Computed values

inverse Heusler GaFeMn2 (F-43m), (001)-plane biaxial strain: -2% by PBEsol+SOC -> magnetic moment 1.35 μB per atom; vs measured: unstrained GaFeMn2 (tetragonal Heusler (D0_22-type), I4/mmm): saturation moment per atom 0.1775 μB (5 K, magnetometry)
C10H12Br2CuN4O2 (P-1) by r2SCAN+rVV10 -> magnetic moment 0.00 μB per atom